Calculated properties

crystal; symmetry; system; functional; cell volume per atom [Å³/atom]; experiment
Rb5AgAs2; R-3m; -; r2SCAN; 36.3; -
Ga2Al2GeO8; C2/m; -; r2SCAN; 10.2; -
SrIBr (strontium bromoiodide); Pnma; -; r2SCAN+rVV10; 37.0; -
delafossite copper aluminum dioxide; R-3m; uniaxial strain ∥ [0001]: -1%; r2SCAN; 9.8; unstrained CuAlO2 (R-3m): volume 10.04 Å³/atom (diffraction)
Cd2FeHgTe4; Pmm2; uniaxial strain ∥ [010]: +1.5%; PBEsol; 32.0; -
LaPd4Ge; Cmmm; -; r2SCAN; 18.1; -
Sc2O3; P63/mmc; -; MS-PBEl; 12.7; Sc2O3 (Ia-3): volume 11.89 Å³/atom (296 K, diffraction)
Ni5SnAs2; Immm; -; PBEsol; 13.2; -